We ran PBE0+SOC on In2GaAlN4 [R3m] and found that its calculated VBM–CBM gap is 2.30 eV.

We ran HSE06 on ZrGe [F-43m] and found that its calculated VBM–CBM gap is 0.53 eV. As measured, ZrGe (Pnma) has a band gap of 0 eV (metallic, no gap).

We ran r2SCAN+rVV10 on (H₃O)₂SnCl₆·8H₂O [P2₁/c] and found that its calculated VBM–CBM gap is 3.72 eV.

When GaSe [P-6m2] is calculated with r2SCAN+rVV10, the calculated VBM–CBM gap is 1.43 eV. Measurements on GaSe (P-6m2) find a band gap of 2.0 eV (300 K).

When Ge4Se3Te [Pm] is calculated with GW (G₀W₀@r2SCAN), the calculated VBM–CBM gap is 0.80 eV.

We ran r2SCAN on Ta₅Cu [C2/m] and found that its calculated VBM–CBM gap is 0.00 eV.

When HoErY₂N₄ [P2/m] is calculated with HSE06 (remark: 4f levels left out), the calculated VBM–CBM gap is 1.01 eV.

We ran HSE06 on Ag₂Cu(NO₃)₄ [P1̄] and found that its calculated VBM–CBM gap is 3.35 eV.

We ran PBEsol on CaLaSbTe [R3m] and found that its calculated VBM–CBM gap is 0.25 eV.

When BaTmF₅ [C2/c] is calculated with HSE06 (remark: 4f levels left out), the calculated VBM–CBM gap is 9.66 eV.

We ran GW (G₀W₀@HSE06) on In2SnTe [I-42d] (start: HSE06) and found that its calculated VBM–CBM gap is 0.35 eV.

When Ga₂AlAs₃ [Cm] is calculated with HSE06, the calculated VBM–CBM gap is 1.50 eV.